DFT results

When MnCo2Zn [P4/mmm] is calculated with r²SCAN, the states at the Fermi level per eV per atom of its element (Mn 3d) is 1.31, the states at the Fermi level per eV per atom of its element (Co 3d) is 1.23 and the states at the Fermi level per eV per atom of its element (Zn 3d) is 0.037.

When InBa2SbO [P21/m] is calculated with r2SCAN+rVV10, the nearest neighbours (In–O) is 2.16 Å, the nearest neighbours (Ba–O) is 2.46 Å and the nearest neighbours (In–Sb) is 3.01 Å.

We ran r²SCAN on Cu4BaAs3 [P4/mmm] and found that its volume is 19 Å³/atom.

We ran GGA-PBEsol on Rh5Sr2B4 [Cmmm] and found that its shear modulus is 85 GPa and its Young's modulus is 216 GPa.

We ran r2SCAN + spin-orbit coupling on Cs2Li2GeCl6 [C2/m] and found that its valence spin splitting is 0.00 meV, its valence spin splitting coefficient α is 0.00 eV Å, its conduction spin splitting is 0.00 meV and its conduction spin splitting coefficient α is 0.00 eV Å.

We ran HSE06 with independent particles on ScSbO4 [Cmmm] (wavelength: 589) and found that its absorption coefficient at 589 nm on HSE06's bands is 0 per μm, its electronic permittivity by independent particles on HSE06's bands is 3.66 and its Abbe number on HSE06's bands is 40.0.

We ran r²SCAN on AuMg2 [Pnma] (no spin) and found that its volume is 19 Å³/atom. In experiments on AuMg2 (Pnma), the volume is 19.01 Å³/atom (diffraction).

When p-type carriers in Al2GeS [I-42d] is calculated with r2SCAN + spin-orbit coupling, the highest power factor over relaxation time (300 K) is 33 ×10¹⁰ W/(m K² s), the highest power factor over relaxation time (600 K) is 71 ×10¹⁰ W/(m K² s) and the highest power factor over relaxation time (900 K) is 91 ×10¹⁰ W/(m K² s).

We ran r²SCAN on Al2Ga2GeO8 [C2/m] and found that its rms displacement along one axis at 298 K (Ga) is 0.060 Å, its rms displacement along one axis at 298 K (Al) is 0.059 Å, its rms displacement along one axis at 298 K (Ge) is 0.056 Å and its rms displacement along one axis at 298 K (O) is 0.069 Å.

We ran r2SCAN+rVV10 on HgAgCsSe2 [Cmme] and found that its field gradient Vzz (Cs) is 0.28 ×10²¹ V/m², its field gradient's asymmetry (Cs) is 0.55, its quadrupole coupling size (Cs) is 0.023 MHz, its highest NQR line (Cs) is 0.005 MHz, its field gradient Vzz (Ag) is -22.9 ×10²¹ V/m² and its field gradient's asymmetry (Ag) is 0.25.

We ran HSE on TiHgAg2O4 [P2/c] and found that its theoretical least direct gap is 2.31 eV, its theoretical band gap with spin-orbit coupling is 2.23 eV, its density is 7.40 g/cm³ and its energy above competing phases is 67 meV/atom.

When Cs2MgTe2 [Ibam] is calculated with r2SCAN+rVV10, the nearest neighbours (Mg–Te) is 2.82 Å and the nearest neighbours (Cs–Te) is 3.85 Å.

When p-type carriers in Bi2SrF8 [C2/m] is calculated with r2SCAN + spin-orbit coupling, the Seebeck coefficient at 600 K (doping 1e+18 per cm³) is 718 μV/K, the Seebeck coefficient at 600 K (doping 1e+19 per cm³) is 520 μV/K, the Seebeck coefficient at 600 K (doping 1e+20 per cm³) is 323 μV/K and the Seebeck coefficient at 600 K (doping 1e+21 per cm³) is 136 μV/K.

When NiPdScLi [F-43m] (on the lattice of MgScPdNi) is calculated with r2SCAN-L, the density of states within about 0.2 eV of the Fermi level is 0.534 states/eV per atom, the mean Fermi velocity is 4.697 10⁵ m/s and the largest spin moment on one atom is 0.013 μB.

When p-type carriers in ThB2O5 [C2/c] is calculated with r2SCAN + spin-orbit coupling, the Seebeck coefficient at 300 K (doping 1e+18 per cm³) is 692 μV/K, the Seebeck coefficient at 300 K (doping 1e+19 per cm³) is 495 μV/K, the Seebeck coefficient at 300 K (doping 1e+20 per cm³) is 301 μV/K and the Seebeck coefficient at 300 K (doping 1e+21 per cm³) is 134 μV/K.

We ran r2SCAN+rVV10 on the HgCdTe2(100) [zincblende (110)]/Si(110) interface and found that its work of separation is 1.44 J/m², its shortest distance across is 2.43 Å and its interface dipole is -0.432 eV.

When Nb2Ta4C3P3 [C2/c] is calculated with r²SCAN, the volume is 14 Å³/atom.

When Fddd TiSi2(010) on P63mc InN(11-20) is calculated with r2SCAN+rVV10 (remark: this method failed a lab check: work of separation), the work of separation is 2.52 J/m².

When Sr2OIF [Cmme] is calculated with r2SCAN+rVV10, the elastic constant (C11) is 81.9 GPa, the elastic constant (C12) is 17.0 GPa, the elastic constant (C13) is 21.2 GPa, the elastic constant (C22) is 42.7 GPa, the elastic constant (C23) is 17.1 GPa and the elastic constant (C33) is 74.1 GPa.

We ran GGA-PBEsol on Pb2In2KCs [P4mm] (remark: doubtful: the k-mesh, or the interpolation on it, may be too coarse) and found that its density of states within about 0.2 eV of the Fermi level is 0.218 states/eV per atom.

When AgCuBa [P-6m2] is calculated with r²SCAN, the interband ε2 (0.5 eV) is 24, the interband ε2 (0.75 eV) is 27, the interband ε2 (1 eV) is 18, the interband ε2 (1.25 eV) is 17, the interband ε2 (1.5 eV) is 22 and the interband ε2 (2 eV) is 12.

When CrN2 [P63/mmc] is calculated with r2SCAN, harmonic, the lowest optical phonon at Γ (negative if imaginary) by r2SCAN is 226 cm⁻¹, the highest phonon at Γ without the LO shift by r2SCAN is 1201 cm⁻¹, the lowest phonon among the waves that double the cell (negative if imaginary) by r2SCAN is 146 cm⁻¹, the most imaginary phonon (negative, or 0 if there is none) by r2SCAN is 0 cm⁻¹, the top of the phonon spectrum by r2SCAN is 1201 cm⁻¹ and the mean phonon frequency by r2SCAN is 610 cm⁻¹.

When In2GeBr2I2 [C2/m] is calculated with DD-RSH-CAM, the theoretical smallest direct gap is 1.718 eV.

When ZrHfN2 [R-3m] is calculated with GGA-PBEsol, the bulk modulus is 276 GPa.